cubic K$_4$I$_3$F (#221) by DFT (PBEsol) -> volume 39.3 Å³ per atom
monoclinic Pb$_5$Mg$_2$O$_{12}$ (#12) by HSE06 hybrid DFT -> calculated band gap 1.81 eV
NaSrSb (P-62m) by DFT (PBE) -> formation energy -0.84 eV per atom
hexagonal Li$_4$NiCuN$_2$ (#191), double counting: following, kelvin: 1200 by PBEsol+DMFT at 1200 K, paramagnetic -> paramagnet's gap by DMFT 0.4 eV, paramagnet's largest lasting local moment along one axis by DMFT 0.9 μB, largest instantaneous local moment along one axis by DMFT 1.13 μB
hexagonal Pb$_3$HfSiS$_7$ (#173), temperature: 300 by r²SCAN+rVV10 -> lattice thermal conductivity in its best direction at 300 K by the Boltzmann equation in r2SCAN 1.10 W/(m K), mean lattice thermal conductivity with one isotope of each element at 300 K by the Boltzmann equation in r2SCAN 0.69 W/(m K), share of the heat-carrying phonons' scattering that is by four-phonon collisions at 300 K by the Boltzmann equation in r2SCAN 19 %, free path beyond which half of the heat is carried at 300 K by the Boltzmann equation in r2SCAN 6.2 nm, lattice thermal conductivity along a at 300 K by the Boltzmann equation in r2SCAN 0.45 W/(m K), lattice thermal conductivity along b at 300 K by the Boltzmann equation in r2SCAN 0.45 W/(m K)
monoclinic Na$_2$LuScO$_4$ (#10) by HSE06 hybrid DFT -> formation energy -2.91 eV per atom
Zn2PI (R3m), sheet, 1 layer by PBE+D3(BJ) -> cleavage energy 0.32 J/m²
rorisite (CaFCl) (#129), P = 4 GPa by DFT (PBEsol) -> lattice constant a 3.782 Å, lattice constant c 6.587 Å, density 3.331 g/cm³, mean distance to the nearest neighbour 2.494 Å, shortest distance from Ca to its first shell of neighbours 2.303 Å, longest distance from Ca to its first shell of neighbours 2.303 Å; vs lab value: CaFCl (PbFCl type, P4/nmm) at ambient pressure: a = 3.9 Å
orthorhombic TaIrTe$_4$ (#31) by optB86b-vdW -> exfoliation energy 26.2 meV/Å²
rhombohedral BaSrTi$_2$O$_6$ (#160) by evGW0 from r²SCAN -> least direct gap by evGW0 4.42 eV; vs lab value: BaSrTi2O6 (alloy, Pm-3m): smallest direct gap 3.96 eV (film, optical transmittance)
Cs2BiCl5 (Cmcm) by r²SCAN+rVV10 -> volume 37.3 Å³ per atom
Au, biaxial ε$_∥$ = +1.5%, (110) plane by DFT (PBEsol) -> density of states within about 0.2 eV of the Fermi level 0.286 states/eV per atom, mean Fermi velocity 13.34 10⁵ m/s, Drude plasma energy (mean over directions) 8.879 eV, resistivity times mean free path, ρλ (mean over directions) 8.438 10⁻¹⁶ Ω m², mean in-plane stress, positive in tension 2.752 GPa; vs lab value: unstrained Au (Fm-3m): plasma energy 9.02 eV (Drude fit to measurements, epsilon infinity taken as 1)
Mg2Si (Fm-3m), -1% biaxial strain in the (110) plane by r2SCAN meta-GGA -> density 2.043 g/cm³, mean distance to the nearest neighbour 2.715 Å, shortest distance from Mg to its first shell of neighbours 2.715 Å, longest distance from Mg to its first shell of neighbours 2.736 Å, strain normal to the (110) plane 0.395 %; vs lab value: unstrained Mg2Si (antifluorite, Fm-3m): density 2 g/cm³
tetragonal Sc$_2$InN$_3$ (#139) by TPSS -> calculated smallest direct gap 0.572 eV
zincblende AlP, +2% axial strain along [111] at fixed cross-section by GW (G₀W₀@PBE) -> calculated band gap 2.28 eV; vs lab value: unstrained AlP (F-43m): band gap 2.45 eV (300 K, indirect absorption edge)
LiMo3Se3Br (P-1), no spin by r2SCAN meta-GGA -> density 6.18 g/cm³, cohesive energy 4.22 eV/atom